How well do first-principles methods describe chalcopyrite CdSnP2 (I-42d)?

Lattice constant a: calculated: DFT (PBEsol) 5.887 Å; BLYP 6.102 Å; DFT (LDA) 5.828 Å; HSEsol 5.874 Å; PBE+D3 5.906 Å; RPBE 6.045 Å; DFT (r2SCAN) 5.933 Å; vdW-DF2 6.146 Å; DFT (PBE) 5.979 Å; r2SCAN+D3 5.904 Å; vdW-DF3-opt2 5.931 Å; hybrid DFT (HSE06) 5.933 Å; PBE0 5.927 Å; optB86b-vdW 5.935 Å | expt.: 5.9 Å (chalcopyrite, 298 K); 5.902 Å (chalcopyrite)
Melting point: calculated: DFT (r2SCAN) 965.7 K | expt.: 840 K (chalcopyrite); 570 °C, or 843 K (incongruent, to solid CdP2 plus melt); 565 °C, or 838 K (incongruent (peritectic))
Electron mobility at 300 K: calculated: AMSET without the carriers' screening of phonons (r2SCAN's bands fitted to HSE06's, with spin-orbit coupling) 2602 cm²/(V s); PBEsol on HSE06 bands + SOC 4256 cm²/(V s) | expt.: 2000 cm²/(V s) (chalcopyrite, n-type)
Static dielectric constant: calculated: revPBE+D3 14.4; hybrid DFT (HSE06) 12.4; r2SCANh 12.5; HSE06+D3 11.8; DFT (LDA) 15.9; DFT (r2SCAN) 13.5; r2SCAN+D3 13.2; r2SCAN+D4 13.3; DFT (PBEsol) 15.9; r2SCAN0 11.5; HSEsol 12.2; r2SCAN+rVV10 13.3; PBE0 12.1; PBE+D3 15.3 | expt.: 11.8 (chalcopyrite)
Pressure slope of the gap: calculated: r2SCAN+rVV10 72.2 meV/GPa | expt.: 73 meV/GPa (300 K, absorption)
Lattice thermal conductivity at 300 K: calculated: DFT (PBEsol) 17.29 W/(m K); PET-OMAD-S (machine-learned potential) 17.59 W/(m K); Boltzmann equation in the hybrid HSE06, by the Boltzmann equation in HSE06 19.73 W/(m K); DFT (r2SCAN) 18.08 W/(m K); Boltzmann equation in r2SCAN 17.17 W/(m K); Boltzmann equation in the hybrid HSE06 19.7 W/(m K); Boltzmann equation in r2SCAN+rVV10 16.77 W/(m K); r2SCAN+rVV10 17 W/(m K) | expt.: 14 W/(m K) (thermal conductivity, chalcopyrite, 300 K)
Debye temperature: calculated: r2SCAN+D4 287 K; revPBE+D3 268 K; LAK 291 K; optB88-vdW 271 K; DFT (LDA) 287 K; vdW-DF3-opt2 273 K; DFT (r2SCAN) 288 K; AM05 284 K; BLYP 271 K; hybrid DFT (HSE06) 295 K; DFT (PBEsol) 283.3 K; DFT (PBE) 276 K; r2SCAN+D3(BJ) 290.1 K; PBE0 297 K | expt.: 264 K (chalcopyrite)
Electronic dielectric constant: calculated: hybrid DFT (HSE06) 9.76; r2SCAN+rVV10 with independent particles and HSE06's gap, on the r2SCAN+rVV10 structure 9.99; r2SCANh 9.76; PBE0 9.45; HSE06, on the structure from r2SCAN 9.74; HSEsol 9.82; DFT (LDA) 13.5; PBE+D3 12.7; r2SCAN+rVV10 with independent particles and r2SCAN+rVV10's gap 10.98; DFT (PBEsol) 13.3; r2SCAN0 8.96; r2SCAN, on the r2SCAN+rVV10 structure 10.6; HSE06+D3 9.47; r2SCAN, on the r2SCAN+D4 structure 10.6 | expt.: 10 (chalcopyrite, 300 K, unpolarized, infrared)
Entropy at 300 K: calculated: DFT (r2SCAN) 131.2 J/(K mol CdSnP2); DFT (PBEsol) 133.1 J/(K mol CdSnP2); PET-OMAD-S (machine-learned potential) 131.8 J/(K mol CdSnP2) | expt.: 150.7 J/(mol K) (standard entropy)
Lattice constant c: calculated: SCAN 11.59 Å; OFR2 11.56 Å; DFT (PBEsol) 11.56 Å; DFT (r2SCAN) 11.6 Å; hybrid DFT (HSE06) 11.58 Å; DFT (LDA) 11.48 Å; r2SCAN0 11.52 Å; HSEsol 11.49 Å; PBE0 11.57 Å; rev-vdW-DF2 11.65 Å; rVV10 11.77 Å; HSE06+D3 11.43 Å; r2SCANh 11.56 Å; DFT (PBE) 11.72 Å | expt.: 11.513 Å (X-ray diffraction); 11.518 Å (chalcopyrite, 298 K)